Crystal, Symmetry, Case, lab value, Method, Remark, Result
Ba2LuO3F, P4/nmm, -, -, hybrid DFT (HSE06), -, lowest optical phonon at the zone centre (negative if imaginary) 38.89 cm⁻¹
Sc6MgAg5, Immm, -, -, DFT (r2SCAN), -, "electrons per atom (filled shells, Sc 3d) 1.9; band centre from the Fermi level (filled shells, Sc 3d) -1.59 eV; electrons per atom (filled shells, Ag 4d) 9.7; band centre from the Fermi level (filled shells, Ag 4d) -5.33 eV"
zinc-blende ZnSe, No. 216, Cl_{Se}–V_{Zn} center, -, hybrid DFT (HSE06), -, binding energy (positive if they attract) (Cl_Se(+1) + v_Zn(-2) → Cl_Se–v_Zn(-1)) 1.32 eV
TiVCu, P4/nmm, -, -, DFT (r2SCAN), -, magnetic moment 0.00 μB/atom
alpha-GaN, -, Ca_{Ga}–V_{Ga} center, -, DFT (r2SCAN), Ca_Ga–v_Ga(-4) may not be converged; Ca_Ga–v_Ga can rearrange into a lower defect, transition level above valence band (-3/-4) 2.26 eV
CuRh2Mo, No. 59, -, -, DFT (r2SCAN), -, states at the Fermi level per eV per atom of its element (Mo 4d) 0.61; states at the Fermi level per eV per atom of its element (Rh 4d) 0.41; states at the Fermi level per eV per atom of its element (Cu 3d) 0.14
F-43m ScPdSb(110) on F-43m CdTe(110), -, -, -, r2SCAN+rVV10 with HSE06 band edges, -, valence offset (film less substrate) 1.44 eV; conduction offset (film less substrate) 0.545 eV
ZrHfCa2O6, No. 14, "F_{O} defect, 4e (0.35, 0.04, 0.25)", -, r2SCAN with HSE06 band edges, further charges may be stable, zero phonon line (hole capture at charge 0) 5.39 eV; relaxation energy (hole capture at charge 0) 1.05 eV; mean phonon energy (hole capture at charge 0) 77 meV; lower bound on the Huang Rhys factor (hole capture at charge 0) 13.7; classical barrier to nonradiative capture (hole capture at charge 0) 4.47 eV; emission peak if radiative (hole capture at charge 0) 4.34 eV
Ho3LaS6, No. 11, -, -, DFT (r2SCAN), -, electronic permittivity 6.29; ionic permittivity 9.61; refractive index 2.51; birefringence 0.042; reflectance below the gap 0.185; electronic polarisability 36.1 Å³ per formula unit
Ga3In2N3As2, No. 8, "(010) surface, film 5.4 angstroms in thickness", -, HISS, -, surface electron affinity 4.08 eV
Rb4BeO3, P-1, -, -, DFT (r2SCAN), -, field gradient Vzz (Be) 1.24 ×10²¹ V/m²; field gradient's asymmetry (Be) 0.04; quadrupole coupling size (Be) 1.59 MHz; highest NQR line (Be) 0.796 MHz
LiEu4B3N6, Im-3m, -, -, DFT (r2SCAN), -, log moment slope with log volume 0.01; hydrostatic bulk modulus 82.1 GPa
Ni6PdPt2Co3, No. 25, -, -, SevenNet-l3i5 (machine-learned potential), -, bulk modulus 211 GPa
Rh6MoW, No. 187, -, -, WC, -, density of states within about 0.2 eV of the Fermi level 0.791 states/eV per atom
PbHgEu, No. 186, -, -, hybrid DFT (HSE06), -, computed band gap 0.00 eV
CdK2SiTe4, No. 121, -, -, DFT (PBEsol), -, elastic constant C33 52.55 GPa; elastic constant C44 7.96 GPa; Poisson's ratio (Hill average) 0.277; longitudinal speed of sound in a polycrystal 2.653 km/s; transverse speed of sound in a polycrystal 1.473 km/s; elastic Debye temperature 154.0 K
BaCaMgP2, Cmc21, -, -, DD-r2SCANH with spin-orbit coupling, -, computed band gap 1.67 eV
Al4GaTi5, No. 123, -, -, DFT (r2SCAN), -, bulk modulus 123 GPa
orthorhombic CuGeO3, -, uniaxial strain ε = -1% along [010], -, r2SCAN+D3(BJ), not the ground state, lowest optical phonon at the zone centre (negative if imaginary) 55.99 cm⁻¹
CoZr4Ge, No. 124, -, -, r2SCAN + SOC, -, magnetic anisotropy constant -0.65 MJ/m³; magnetic anisotropy energy -0.47 meV per magnetic atom
TiVSi2C4, No. 156, constrained to the WTiSi2C4 lattice, -, MACE-MPA-0 (machine-learned potential), -, lowest optical phonon at the zone centre (negative if imaginary) 82.04 cm⁻¹
AlIn2P3, No. 119, negative charge carriers (e⁻), -, HSE06 + SOC, -, "highest power factor over relaxation time (with a coefficient of at least 100 microvolt per K, 300 K) 7.5 ×10¹⁰ W/(m K² s); highest power factor over relaxation time (with a coefficient of at least 100 microvolt per K, 600 K) 30 ×10¹⁰ W/(m K² s)"
TlKSSe, No. 24, -, -, DFT (PBEsol), -, lowest optical phonon at the zone centre (negative if imaginary) 44.74 cm⁻¹
Ba2O5S, No. 12, -, -, r2SCAN shifted to the HSE06 gap, -, refractive index at long wavelengths 1.71; electronic permittivity 2.93; refractive index at 589 nm 1.73; birefringence at long wavelengths 0.039; birefringence at 589 nm 0.043; Abbe number 51
Ti2Ta3Rh, C2/m, -, -, DFT (r2SCAN), -, formation energy -0.25 eV/atom
LiO, No. 187, "(11-20) surface, film 7.8 angstroms in thickness", "bulk LiO (P63/mmc): optical gap = 3.0 eV (powder, 295 K, UV/Vis diffuse reflectance)", HSE12, -, computed band gap 4.26 eV
orthorhombic AlTaO4(010)/β-TeO3(10-11) interface, -, -, -, r2SCAN+rVV10, -, work of separation 2.34 J/m²; shortest distance across 1.79 Å; interface dipole -2.78 eV
Pt2GeO6, No. 12, -, -, r2SCAN + SOC, -, valence spin splitting 0.00 meV; valence spin splitting coefficient α 0.00 eV Å; conduction spin splitting 0.00 meV; conduction spin splitting coefficient α 0.00 eV Å
tetragonal MnPd(001)/tetragonal Ba2SnO4(001), -, -, -, r2SCAN+rVV10 with HSE06 band edges, this method failed a lab check: a barrier's change between two metals on one substrate, electron barrier 2.89 eV; hole barrier 1.53 eV
Sr3MoO6, P21/c, "(10-1) surface, ending in O over O, O and Sr", -, DFT (r2SCAN), -, computed gap at face 1.85 eV
NaV3Cl8, R-3m, -, -, r2SCAN+U+rVV10, -, mean Bader basin volume (Na) 8.0 Å³; mean Bader basin volume (V) 10.7 Å³; mean Bader basin volume (Cl) 28.2 Å³
Ge3CO8, P1, on the lattice of Si3CO8, -, hybrid DFT (HSE06), -, computed smallest direct gap 6.151 eV